At the r²SCAN+rVV10 level, rhombohedral As3SiTe4Y8 in #166 shows an energy above hull of 0.0 meV/atom, a cohesive energy of 5.35 eV/atom, a states at Fermi level of 0.34 per eV per atom, an unenhanced Sommerfeld coefficient of 13.0 mJ/(mol K²), a density of 5.72 g/cm³ and a formation energy with spin-orbit coupling of -1.671 eV/atom.

According to DFT-r2SCAN, monoclinic AuSi2Y2 in #12 has an energy above hull of 42 meV/atom, a cohesive energy of 5.07 eV/atom, a states at Fermi level of 0.55 per eV per atom, an unenhanced Sommerfeld coefficient of 6.50 mJ/(mol K²), a density of 6.97 g/cm³ and a formation energy with spin-orbit coupling of -0.885 eV/atom.

At the PBEsol+DMFT level, monoclinic Co5Rh3 in #10 shows an electronic heat capacity coefficient γ of 103.28 mJ/(mol K²).

According to DFT-r2SCAN, orthorhombic Sn2Y in #63 has an isochoric heat capacity (50 K) of 35.7 J/(mol K), an isochoric heat capacity (100 K) of 60.0 J/(mol K), an isochoric heat capacity (200 K) of 70.5 J/(mol K), an isochoric heat capacity (298 K) of 72.9 J/(mol K), an isochoric heat capacity (600 K) of 74.4 J/(mol K) and an isochoric heat capacity (1000 K) of 74.7 J/(mol K).

According to r²SCAN+rVV10, monoclinic AsBa12Pt5 in #12 has an energy above hull of 42 meV/atom, a cohesive energy of 4.06 eV/atom, a states at Fermi level of 0.68 per eV per atom, an unenhanced Sommerfeld coefficient of 28.8 mJ/(mol K²), a density of 5.43 g/cm³ and a formation energy with spin-orbit coupling of -0.666 eV/atom.

According to DFT-r2SCAN, rhombohedral Ba12Ga7O in #148 has an energy above hull of 76 meV/atom, a cohesive energy of 2.91 eV/atom, a states at Fermi level of 0.35 per eV per atom, an unenhanced Sommerfeld coefficient of 16.6 mJ/(mol K²) and a density of 4.57 g/cm³.

According to PBEsol+DMFT, VNi2Si3 in I-42d has an electronic heat capacity coefficient γ of 24.840 mJ/(mol K²).

At the DFT-r2SCAN level, tetragonal AlGe3La2Pd4 in #115 shows an energy above hull of 31 meV/atom, a cohesive energy of 4.86 eV/atom, a states at Fermi level of 0.57 per eV per atom, an unenhanced Sommerfeld coefficient of 13.5 mJ/(mol K²) and a density of 8.10 g/cm³.

At the DFT-r2SCAN level, Mg2Pt5Sn in Pbam shows an energy above hull of 0.0 meV/atom, a cohesive energy of 5.13 eV/atom, a states at Fermi level of 0.13 per eV per atom, an unenhanced Sommerfeld coefficient of 2.56 mJ/(mol K²), a density of 14.99 g/cm³ and a formation energy with spin-orbit coupling of -0.707 eV/atom.

At the DFT-r2SCAN level, cubic B3Co10Sn in #225 shows an energy above hull of 81 meV/atom, a cohesive energy of 4.98 eV/atom, a states at Fermi level of 0.95 per eV per atom, an unenhanced Sommerfeld coefficient of 31.5 mJ/(mol K²), a density of 8.59 g/cm³ and a formation energy with spin-orbit coupling of -0.042 eV/atom.

According to DFT-r2SCAN, orthorhombic HfSb2Ti3 in #26 has an energy above hull of 24 meV/atom, a cohesive energy of 4.80 eV/atom, a states at Fermi level of 0.68 per eV per atom, an unenhanced Sommerfeld coefficient of 9.60 mJ/(mol K²), a density of 8.03 g/cm³ and a formation energy with spin-orbit coupling of -0.544 eV/atom.

At the PBEsol+DMFT level, rhombohedral nickel ditelluride (NiTe2) in #166 shows an electronic heat capacity coefficient γ of 5.874 mJ/(mol K²). In the lab, NiTe2 (P-3m1) shows a Sommerfeld coefficient of 5.7 mJ/(mol K²) (at low temperatures, from the heat capacity, on a single crystal).

At the PBEsol+DMFT level, tetragonal Cu4Mg2PtRu in #139 shows an electronic heat capacity coefficient γ of 17.000 mJ/(mol K²).

According to PBEsol+DMFT, cubic NiSbSn in #216 has an electronic heat capacity coefficient γ of 4.815 mJ/(mol K²).

At the DFT-r2SCAN level, cubic CaLaRh4 in #216 shows an energy above hull of 0.0 meV/atom, a cohesive energy of 5.22 eV/atom, a states at Fermi level of 0.72 per eV per atom, an unenhanced Sommerfeld coefficient of 10.14 mJ/(mol K²) and a density of 8.96 g/cm³.

According to DFT-r2SCAN, Li4Al3Ge3O12I in P-43n has a vibrational entropy (50 K) of 34 J/(mol K), a vibrational entropy (100 K) of 106 J/(mol K), a vibrational entropy (200 K) of 264 J/(mol K), a vibrational entropy (298 K) of 407 J/(mol K), a vibrational entropy (600 K) of 731 J/(mol K) and a vibrational entropy (1000 K) of 1005 J/(mol K).

At the DFT-r2SCAN level, orthorhombic PdSi3Y4 in #25 shows an energy above hull of 29 meV/atom, a cohesive energy of 5.20 eV/atom, a states at Fermi level of 0.52 per eV per atom, an unenhanced Sommerfeld coefficient of 9.76 mJ/(mol K²) and a density of 5.10 g/cm³.

At the DFT-r2SCAN level, monoclinic Ag4Mg3Sn2 in #12 shows an energy above hull of 105 meV/atom, a cohesive energy of 2.62 eV/atom, a states at Fermi level of 0.25 per eV per atom, an unenhanced Sommerfeld coefficient of 5.22 mJ/(mol K²), a density of 6.50 g/cm³ and a formation energy with spin-orbit coupling of -0.050 eV/atom.

At the DFT-r2SCAN level, cubic GaSnV6 in #200 shows an energy above hull of 35 meV/atom, a cohesive energy of 4.44 eV/atom, a states at Fermi level of 0.83 per eV per atom, an unenhanced Sommerfeld coefficient of 15.60 mJ/(mol K²), a density of 6.86 g/cm³ and a formation energy with spin-orbit coupling of -0.177 eV/atom.

At the DFT-r2SCAN level, orthorhombic Al2HfZr5 in #55 shows an energy above hull of 14 meV/atom, a cohesive energy of 5.55 eV/atom, a states at Fermi level of 0.70 per eV per atom, an unenhanced Sommerfeld coefficient of 13.20 mJ/(mol K²), a density of 6.86 g/cm³ and a formation energy with spin-orbit coupling of -0.297 eV/atom.

At the DFT-r2SCAN level, orthorhombic Ge3Ru2Y3 in #63 shows an energy above hull of 5 meV/atom, a cohesive energy of 5.42 eV/atom, a states at Fermi level of 0.38 per eV per atom, an unenhanced Sommerfeld coefficient of 7.20 mJ/(mol K²) and a density of 7.10 g/cm³.

According to DFT-r2SCAN, orthorhombic Au5RuZn6 in #65 has an energy above hull of 38 meV/atom, a cohesive energy of 2.86 eV/atom, a states at Fermi level of 0.34 per eV per atom, an unenhanced Sommerfeld coefficient of 9.5 mJ/(mol K²), a density of 13.44 g/cm³ and a formation energy with spin-orbit coupling of -0.186 eV/atom.

According to DFT-r2SCAN, cubic perovskite CsF3Hg in #221 has a vibrational entropy (50 K) of 38.5 J/(mol K), a vibrational entropy (100 K) of 92.0 J/(mol K), a vibrational entropy (200 K) of 163.5 J/(mol K), a vibrational entropy (298 K) of 209.5 J/(mol K), a vibrational entropy (600 K) of 294.0 J/(mol K) and a vibrational entropy (1000 K) of 357.5 J/(mol K).

At the DFT-r2SCAN level, MoPd2Si3 in Pmc21 shows an energy above hull of 76 meV/atom, a cohesive energy of 5.14 eV/atom, a states at Fermi level of 0.27 per eV per atom, an unenhanced Sommerfeld coefficient of 3.84 mJ/(mol K²) and a density of 7.47 g/cm³.